First-principles data

Q: What does DFT-LDA give for BaMg2Sb2 (P-3m1)?
A: The elastic stiffness c33 is 73.60 GPa, the elastic stiffness c44 is 31.40 GPa, the νH is 0.234, the polycrystalline longitudinal sound velocity is 4.131 km s⁻¹, the polycrystalline transverse sound velocity is 2.433 km s⁻¹ and the Debye temperature derived from elastic moduli is 256.6 K.

Task: estimate the DD-r2SCANH result for Ca2Mg(BO3)2 (C2/m).
Answer: lowest direct band-to-band transition energy minus band gap in DD-r2SCANH 0.04 eV

Q: What does PBE+D3(BJ) give for a sheet of ordered GaTe₀.₅Se₀.₅ (Cm, #8) (1L)?
A: The cleavage energy is 0.31 J/m².

Q: What does r2SCAN+rVV10 give for ZnB₂Se₄ (I-4, #82)?
A: The electron Fröhlich coupling constant α is 0.29, the large-polaron binding energy Ep (electrons) is 10.5 meV, the dimensionless Fröhlich parameter α (holes) is 0.50, the large hole polaron binding energy is 18.2 meV, the mean longitudinal optical phonon energy ħω_LO is 36 meV and the total (electronic + ionic) dielectric constant used for polaron modeling is 8.9.

Task: estimate the PET-MAD-S 1.6+D3(BJ) (machine-learned potential) result for a sheet of 4H-tin(IV) sulfide (thickness of 3 layers).
Answer: cleavage energy 0.31 J/m²

Task: estimate the r2SCAN+rVV10 result for K₃SbS₄ (potassium thioantimonate) (I-43m, #217).
Answer: volume per atom 28.0 Å3/atom
Experimentally, K3SbS4 (Cmc21) has a volume of 29.12 Å³/atom (diffraction).

Task: estimate the PBEsol+DMFT at 600 K result for Ba₂VO₄ (I4/mmm, #139) (double counting: following, kelvin: 600).
Answer: percentage of magnetic-ion-derived states at the poorer edge of the DMFT gap Eg, reported as 0 if Eg is zero or set by a wide band 80 %

Task: estimate the r2SCAN meta-GGA result for Na₂Tl₅ (P4/mbm, #127).
Answer: magnetic moment per atom 0.00 μB per atom

Q: What does r2SCAN+rVV10 give for Na₂CuPdCl₆ (P2₁/m, #11)?
A: The magnetic moment per atom is 0.00 μB per atom.

Q: What does PBE+rVV10L give for Ge2STe (R3m) (+1.5% biaxial strain in the (0001) plane)?
A: The hole eff. mass (directional harmonic avg.) is 0.161 m0.

Task: estimate the r2SCAN meta-GGA result for VReO₆ (C2, #5).
Answer: ε∞ 5.72, min. optical phonon freq. -16 cm⁻¹, highest zone-centre phonon wavenumber with the longitudinal-optical (LO) correction 1040 cm⁻¹, largest principal refractive index 2.71 and maximum principal value of the vanadium Born effective charge tensor 8.98 e

Q: What does r2SCAN meta-GGA give for MnP-type nickel germanide (spin-unpolarized)?
A: The shear modulus G is 71 GPa and the E is 184 GPa.

Task: estimate the r2SCAN meta-GGA result for cristobalite-type boron phosphate (under biaxial strain of +0.5% in the (001) plane).
Answer: volume per atom 10.6 Å3/atom
In the lab, unstrained BPO4 (I-4) shows a volume of 10.38 Å³/atom (diffraction).

Q: What does r2SCAN meta-GGA give for Ag₂RuNbO₆ (R-3, #148)?
A: The theoretical density is 6.41 g/cm3.

Task: estimate the DFT (PBEsol) result for w-boron nitride (P6₃mc, #186).
Answer: K0 386 GPa
Experiment gives BN (P63mc) a bulk modulus of 400 GPa (wurtzite, 300 K).

Task: estimate the DFT-LDA result for PdAsSe (P2₁3, #198).
Answer: volume per atom 18.3 Å3/atom
Experimentally, it has a volume of 18.87 Å³/atom (diffraction).

Task: estimate the r2SCAN meta-GGA result for Li₂TaB₄H₂ (P6/mmm, #191).
Answer: theoretical density 5.38 g/cm3, energy of cohesion 4.80 eV per atom and density of states at the Fermi level 0.06 per eV per atom

Q: What does DFT (PBEsol) give for CsCl-type TiRe?
A: The theoretical band gap is 0.00 eV.

Task: estimate the DFT (PBE) result for Cs₂ThBr₆ (Fm-3m, #225).
Answer: theoretical density 4.18 g/cm3, energy relative to the most stable decomposition products -82 meV per atom and energy of cohesion 3.64 eV per atom

Task: estimate the r2SCAN meta-GGA result for hR3-calcium disilicide (P = 1 GPa).
Answer: average DOS within approximately ±0.2 eV of the Fermi level 0.190 states/eV per atom and mean carrier speed at the Fermi energy 4.010 10⁵ m/s

Q: What does r2SCAN+rVV10 give for KGaSn₂Se₆ (P1, #1)?
A: The theoretical density is 4.58 g/cm3, the energy relative to the most stable decomposition products is 21 meV per atom and the energy of cohesion is 3.41 eV per atom.

Q: What does HSE06 hybrid DFT give for K₂LiNbO₄ (Amm2, #38)?
A: The theoretical smallest direct gap is 4.18 eV.

Task: estimate the r2SCAN meta-GGA result for Li₂MnAlH₆ (P-3m1, #164).
Answer: theoretical density 1.89 g/cm3 and energy of cohesion 2.65 eV per atom

Task: estimate the r2SCAN+rVV10 result for ThNCl (thorium nitride chloride) (P4/nmm, #129).
Answer: magnetic moment per atom 0.00 μB per atom